tetragonal FeAgGa in P4/nmm
functional: r2SCAN
elastic tensor component C11: 166 GPa
elastic tensor component C12: 98.9 GPa
elastic tensor component C13: 99.1 GPa
elastic tensor component C33: 142 GPa
elastic tensor component C44: 56.0 GPa
elastic tensor component C66: 79.4 GPa

cubic CdLaAuGa in F4̄3m
functional: HSE06
theoretical band gap: 0.0 eV

RbB6 in Pm-3m
functional: r2SCAN
T_lum (film thickness 10 nm): 96 %
mean imaginary dielectric constant ε₂ due to interband transitions at wavelengths of 800 to 2500 nm: 8.2

monoclinic HfNb₂Se₆ in C2/m
functional: HSE06
maximum absolute local magnetic moment on Nb (atomic-sphere integration): 0.29 μB

monoclinic Sc₅N₄ in C2/m
functional: PBEsol
magnetic moment: 0.0 μB/atom

Na5Cd12In12 in P-6m2
functional: r2SCAN
formation energy from the elements: 0.0 eV/atom

alpha-Al₂O₃ in R3̄c, Si substitutional on Al neighboring a vacant Al site
functional: HSE06
remark: Si_Al–v_Al(+2) can rearrange into a lower defect; the host may rearrange around Si_Al–v_Al(+2); Si_Al–v_Al can rearrange into a lower defect
ε(+/2+) − E_v: 0.47 eV
E_c − ε(+/2+): 7.64 eV

monoclinic C₇H₅N₄Tl in C2/c
functional: HSE06
theoretical band gap: 4.3 eV

tetragonal Cs₂RbPb₂Cl₇ in I4/mmm
functional: r2SCAN+rVV10
volume: 37 Å³/atom

orthorhombic In₃Te in Pmmn
functional: r2SCAN+rVV10
zz component of the Te electric-field-gradient tensor in its principal axis system: 8.40 ×10²¹ V/m²
Te-site field-gradient asymmetry parameter: 0.23

α-MoO3 in Pnma
functional: rVV10
volume: 13 Å³/atom
expt.: volume 12.69 Å³/atom (diffraction)

hexagonal Mg (101̄1) deposited on δ-Ni₂Si (001), fit 4
functional: r2SCAN+rVV10
interface separation energy: 3.12 J m-2
minimum interfacial distance: 2.55 angstrom
junction contact potential: -0.855 eV